DFT results

cubic samarium nitride [Fm-3m, cubic], hole transport by HSE06 → 600 K Seebeck coefficient when doped to 1e+18 carriers per cubic centimeter 587 μV K⁻¹, 600 K Seebeck coefficient when doped to 1e+19 carriers per cubic centimeter 421 μV K⁻¹, 600 K Seebeck coefficient when doped to 1e+20 carriers per cubic centimeter 235 μV K⁻¹, 600 K Seebeck coefficient when doped to 1e+21 carriers per cubic centimeter 120 μV K⁻¹
beta-cristobalite silica [I-42d, tetragonal], biaxially strained by +4.5% in the (110) plane, cell otherwise fixed by MACE-MPA-0 (machine-learned potential) (remark: without LO-TO splitting) → top zone-centre optical mode 1115 1/cm [observed: unstrained SiO2 (P42/mnm): highest zone-centre phonon = 966.2 cm⁻¹ (Raman)]